MACE-MPA-0 (machine-learned potential) run on S3 Se5 Ta1 W2 Zr1 (Pm, no. 6) (remark: doubtful: it includes the strain energy of another functional's geometry) finished: formation enthalpy = -0.83 eV per atom
PBE+D3(BJ) run on Bi1 Cl4 Li1 (C2/m, no. 12), two-dimensional crystal, 1L finished: cleaving energy = 0.18 J m⁻²
LAK run on Al1 As1, uniaxially strained by +1.5% along [111] finished: E_strain = 2.329 meV/atom, tension-positive uniaxial stress = 2.122 GPa
GGA-PBEsol run on AgCNS (P63mc) (remark: without LO-TO splitting) finished: highest Γ-point phonon frequency = 2206 1/cm [measured: AgCNS (C2/c): highest zone-centre phonon 2150 cm⁻¹ (powder, Raman)]
r²SCAN run on Ga2 Pd1 Y1 (Cmcm, no. 63) finished: mass per unit volume = 7.58 g cm⁻³, decomposition energy (negative if stable) = -35 meV/atom, E_coh per atom = 4.33 eV per atom, DOS at the Fermi level = 0.38 per eV per atom
GLLB-SC run on Cd1 Hg1 Te3 Zn1 (Imm2, no. 44), biaxially strained by +3% in the (001) plane finished: orientationally averaged effective hole mass (harmonic average) = 0.112 m₀
PET-OMat-S (machine-learned potential) run on MoP (P-6m2), +1.5% biaxial strain in the (10-10) plane finished: lowest zone-center optical phonon frequency (negative if imaginary) = 348.4 1/cm
GGA-PBEsol run on Ga1 N1, biaxially strained by -3% in the (0001) plane (remark: doubtful) finished: average in-plane normal stress (+ tensile, − compressive) = -14.22 GPa
r2SCAN+rVV10 run on Cl6 Hg1 Pd1 (P-31c, no. 163) finished: formation enthalpy = -0.64 eV per atom
r2SCAN+U run on KCoVO4·H2O (Pmn21, no. 31) finished: net magnetic moment μ = 0.00 Bohr magnetons per atom
linear response in r2SCAN run on Au1 La2 Rh2 (Cmmm, no. 65) finished: EPC constant λ calculated with r2SCAN = 0.66
r2SCAN+rVV10 run on ordered Sr0.5Ca0.5TiO3 (Ama2, no. 40) finished: mass per unit volume = 4.61 g cm⁻³, decomposition energy (negative if stable) = 15 meV/atom, E_coh per atom = 6.61 eV per atom
DFT-LDA run on C1 Lu3 Pb1 (Pm-3m, no. 221), cell parameters taken from Sc3PbC finished: lowest zone-center optical phonon frequency (negative if imaginary) = 114.2 1/cm
GGA-PBE run on Ga1 Re3 (Pm-3n, no. 223) finished: density of states N(E) averaged over approximately EF ± 0.2 eV = 0.787 states/eV per atom
GGA-PBEsol run on Al1 Mg1 Si1 (P4/nmm, no. 129) finished: density of states N(E) averaged over approximately EF ± 0.2 eV = 0.376 states/eV per atom, direction-averaged ωp = 6.978 eV, ħω_p,ab = 7.711 eV, c-axis Drude plasma frequency = 5.208 eV, orientation-averaged ρλ product = 10.26 10⁻¹⁶ Ω m², ρ0λ within the basal plane = 8.593 10⁻¹⁶ Ω m²
DFT-LDA run on B1 N1 (Fmm2, no. 42), biaxially strained by -1% in the (010) plane finished: cell volume per atom = 8.6 Å³ per atom [measured: unstrained B1 N1 (F-43m): volume 5.91 Å³/atom (diffraction)]
r2SCAN+rVV10 run on I4 Li2 Zn1 (I-4, no. 82) finished: cell volume per atom = 33.6 Å³ per atom [measured: I4 Li2 Zn1 (Pnma): volume 31.79 Å³/atom (diffraction)]
r2SCAN+U+rVV10 run on Br3 H1 I2 W2 (Ama2, no. 40) finished: highest magnetic moment on any atom = 1.05 Bohr magnetons, μ0M = 0.00 T, energetic preference for ferromagnetism over the lowest-lying alternative ordering = -465 meV per magnetic atom
optB86b-vdW run on Ir, (001) in-plane biaxial strain of +3%, no out-of-plane cell relaxation finished: ρ0λ within the basal plane = 3.763 10⁻¹⁶ Ω m², ρλ along the c-axis = 4.035 10⁻¹⁶ Ω m², E_strain = 61.98 meV/atom, average in-plane normal stress (+ tensile, − compressive) = 21.36 GPa
r2SCAN+rVV10 run on SiC (P-6m2), sheet, 2 layers finished: cleaving energy = 0.44 J m⁻²
GGA-PBEsol run on Mo3 Si4 U2 (P21/c, no. 14) finished: thermal pressure coefficient at room temperature (PBEsol) = 2.92 MPa/K
PBEsol+DMFT at 600 K with J = 0.7 eV and a fixed double counting run on Fe4 Hf1 Ta1 (F-43m, no. 216), j: 0.7, double counting: fixed, kelvin: 600 finished: magnetic-ion share of the DMFT DOS at the gap edge where that share is smaller (0 if gapless or if a wide band sets the gap) = 0.0 %
r²SCAN run on B2 K1 P2 (Pmc21, no. 26) finished: red-green coordinate a* minus yellow-blue coordinate b* = 15
GFN1-xTB (tight binding) run on ordered Ge0.5Si0.5C (R3m, no. 160), biaxially strained by -2.4% in the (11-20) plane finished: E_strain = 18.59 meV/atom, average in-plane normal stress (+ tensile, − compressive) = -10.48 GPa